Computed values

With r2SCAN, we obtain for Pt5ZnAs (P4/mmm) a shear modulus of 73.0 GPa, a modulus of elasticity of 197 GPa, a Poisson's ratio σ of 0.35, a ρ_calc of 16.9 g/cc, a hydrostatic bulk modulus of 214 GPa and a universal anisotropy factor A_U of 0.38. With r2SCAN+U, we obtain for Na2CeYO4 (P2/m) an electron effective mass m_n* (density of states) of 1.3 mₑ, an effective density of states in the conduction band at 300 K of 3.7e+19 cm⁻³, a separation between the lowest conduction band and the next one of the same spin of 0.15 eV, a DOS effective mass m*_DOS (holes) of 33 mₑ and a valence band effective density of states N_v at 300 K of 4.8e+21 cm⁻³. Calculations on Y3Ag2Ga (P-3m1) with r2SCAN yield an elastic stiffness C11 of 115 GPa, an elastic stiffness C12 of 54.6 GPa, an elastic stiffness C13 of 47.0 GPa, an elastic stiffness C33 of 120 GPa, an elastic stiffness C44 of 28.8 GPa and an elastic stiffness C14 of 8.7 GPa. Calculations on MnCoSb (P4/nmm) with r2SCAN yield a DOS at the Fermi level (SOC included) of 0.36 per eV per atom. Calculations on a neutral F vacancy in MgFeF4 (C2/c) (8f position, fractional coordinates 0.18, 0.2, 0.18, fluorine-rich environment) with r2SCAN+U yield a net magnetic moment change Δμ of 1 Bohr magnetons. With r2SCAN, we obtain for CaPd3P2 (C2/m) an average volume per atom of 16.6 Å³ per atom. Calculations on KCoO2 (R-3m) with r2SCAN+U yield a shear modulus of 93 GPa and a modulus of elasticity of 231 GPa. With r2SCAN, we obtain for LaPdPt4 (F-43m) an average La Bader charge of 1.70 e, an average Pd Bader charge of -0.06 e and an average Pt Bader charge of -0.41 e. With r2SCAN+rVV10, we obtain for Ba6S5F (C2/m) an electronic DOS at the Fermi energy of 0.23 per eV per atom. With r2SCAN, we obtain for Fe5B3 (I4/mcm) a 3d orbital population per Fe atom (occupied states) of 6.7, an E_F-referenced center of mass of the occupied Fe 3d partial DOS of -3.21 eV, a 2p orbital population per B atom (occupied states) of 2.8 and an E_F-referenced center of mass of the occupied B 2p partial DOS of -4.92 eV. Calculations on the Ga2O3(0001) [R-3c]/Ca2ZnN2(001) [I4/mmm] heterointerface with r2SCAN+rVV10 with HSE06 band edges yield a ΔE_v (film relative to the substrate) of -4.23 eV and a ΔE_c (film relative to the substrate) of -1.19 eV. Calculations on Na4HF3 (Pm-3m) with r2SCAN yield an energy separation ΔE to the next valence band of 2.46 eV. With r2SCAN+rVV10, we obtain for Fr2CuMnS4 (Fddd) a 3d orbital population per Cu atom (occupied states) of 9.5, a normalized first moment of the occupied Cu 3d projected density of states about the VBM of -2.59 eV, a 3d orbital population per Mn atom (occupied states) of 5.4, a normalized first moment of the occupied Mn 3d projected density of states about the VBM of -3.24 eV, a 3p orbital population per S atom (occupied states) of 4.8 and a normalized first moment of the occupied S 3p projected density of states about the VBM of -2.82 eV. Calculations on AgIrCuAl3 (P2/m) (on the lattice of RuIrCuAl3) with HSE06 yield a DOS within ~0.2 eV of E_F of 0.284 states/eV per atom. With HSE06+D3, we obtain for spinel CdIn2O4 (Fd-3m) a computed smallest valence-to-conduction band separation at the same k-point of 2.73 eV. Calculations on RhPt6Au (C2/m) with r2SCAN yield a Bader volume averaged over Rh sites of 13.4 Å³, a Bader volume averaged over Pt sites of 15.7 Å³ and a Bader volume averaged over Au sites of 15.6 Å³. Calculations on H at an interstitial site in pyrochlore Y2Ge2O7 (at the defect's most favorable μ limit) with r2SCAN with HSE06 band edges yield an energy of defect formation with the Fermi level at the gap centre of 0.99 eV. Calculations on La3Ga5SnO14 (P321) with r2SCAN yield an elastic stiffness C11 of 185 GPa, an elastic stiffness C12 of 106 GPa, an elastic stiffness C13 of 103 GPa, an elastic stiffness C33 of 260 GPa, an elastic stiffness C44 of 49.5 GPa and an elastic stiffness C14 of -8.6 GPa. With r2SCAN+D3(BJ), we obtain for Na2CdSnSe4 (I-4) an effective mass of electrons of 0.26 mₑ. With HSE06, we obtain for SrLaBi2S6(010) (P2_1/c) (S termination above S (out of BiS), Bi (out of BiS) and S, from the bulk band edges) a VBM depth below vacuum of 5.20 eV. With r2SCAN, we obtain for Ta2AlC MAX phase(0001) (Al termination above Ta) a work function Φ of 4.26 eV. With rev-vdW-DF2, we obtain for Sb2As2Te5S (R3m) a ρ_calc of 6.07 g/cc and an energy above the lowest-energy combination of other phases of 19 meV atom⁻¹. Calculations on ordered Sr0.5Ca0.5O2(100) (C2/m) with r2SCAN yield a VBM depth below vacuum of 5.31 eV. Calculations on Fe6In2SnPb3 (Imm2) (9 GPa) with HSE06 (remark: not the ground state; doubtful: a reported test of magnetic order or of stability may not show what is said of it) yield a total magnetic moment per atom of 1.34 μB per atom. With r2SCAN, we obtain for LaAg8Sn3 (P3m1) an electronic DOS at the Fermi energy of 0.35 per eV per atom. Calculations on Sr2Cu2CoO2S2 (I4/mmm) with LDA yield a DOS within ~0.2 eV of E_F of 0.416 states/eV per atom, a spin polarization near E_F of -68.97 % and a largest on-site spin moment of 1.496 Bohr magnetons. In the lab, it shows an ordered moment of 3.8 μB (for Co, 5 K, powder neutron diffraction). Calculations on Ga2Si2O7 (C2/m) with SevenNet-l3i5 (machine-learned potential) yield a formation enthalpy of -2.29 eV/atom. With r2SCAN, we obtain for CaLa4Si3O13 (P6_3) an effective mass of electrons of 4.90 mₑ. With r2SCAN, we obtain for ScFe2B2 (I4/mmm) a V_zz(B) of -0.35 ×10²¹ V/m², an EFG asymmetry parameter η at the B site of 0.00, a size of the B NMR quadrupolar coupling C_Q of 0.346 MHz and a frequency of the uppermost B NQR line of 0.173 MHz. With r2SCAN, we obtain for MnPdAu2 (P4/mmm) an electronic DOS at the Fermi energy of 0.21 per eV per atom. With r2SCAN+U, we obtain for BaNi4O8 (P-1) a formation enthalpy of -1.26 eV/atom. Calculations on SrMgZnGa2 (I-4m2) with PET-OMat-S (machine-learned potential) yield a lowest optical phonon frequency at Γ (imaginary shown as negative) of 83.49 cm⁻¹.